DFT results

We ran r²SCAN on monoclinic CaZrGeO5 [No. 15] and found that its average Bader charge of Ca is 1.65 e, its average Bader charge of Zr is 2.71 e, its average Bader charge of Ge is 2.46 e and its average Bader charge of O is -1.36 e.

We ran SevenNet-0 (machine-learned potential) on hexagonal Ti2Co3Ge [No. 194] and found that its mean atomic volume is 13 A^3/atom.

We ran DD-RSH-CAM on an antimony-on-germanium substitution (Sb_Ge) in triclinic K3Ge(OH)S3·H2O [No. 2] and found that its (-/+) level relative to the valence band maximum is 3.66 eV and its (-/+) level's depth below the conduction band minimum is 2.19 eV.

When cubic Y12Co6Cu [No. 204] is calculated with r²SCAN, the C11 is 77.7 GPa, the C12 is 36.2 GPa and the C44 is 27.8 GPa.

When cubic Er10Mn13C18 [No. 217] is calculated with r²SCAN, the bulk modulus B is 151 GPa.

We ran r²SCAN on cubic Dy4RhCd [No. 216] and found that its Re εr at 633 nm wavelength is 2.4 and its ε″(633 nm) is 19.

When orthorhombic HfZrCo [No. 46] is calculated with r²SCAN, the mean Co spin magnetic moment including the spin polarization it induces is 0.60 Bohr magnetons.

When the orthorhombic PdAgAu (511) surface [No. 65] is calculated with r²SCAN, the E_vac − EF is 4.8 eV.

We ran r2SCAN+rVV10 on monoclinic AlIrBr6 [No. 5] (temperature: 300 K) and found that its median speed of the phonons responsible for heat conduction along the hardest heat-flow direction is 1.1 km/s and its median lifetime of heat-carrying phonons along the direction of lowest thermal conductivity is 31 ps.

We ran PBEsol+DMFT at 600 K with a fixed double counting on TaNbC2 [R-3m] and found that its proportion of states on the magnetic ions at the poorer edge of the DMFT band gap, defined as 0 if the gap is absent or set by a broad band is 0.00 %.

When monoclinic BiFeO3 [No. 12] is calculated with r2SCAN+U shifted to the HSE06 gap, the refractive index at 589 nm at 9° to the c axis is 2.55, the refractive index along the b axis at 589 nm is 2.58 and the index of refraction at 589 nm approximately perpendicular to the bc-plane is 2.67. In experiments on BiFeO3 (rhombohedral 3m perovskite, R3c), the refractive index is 2.836 (film, 47 nm, at 800 nm, in the basal plane, spectroscopic ellipsometry).

When Y7Rh2Se2 [Imm2] is calculated with r²SCAN, the Re εr at 633 nm wavelength is -0.50 and the ε″(633 nm) is 12.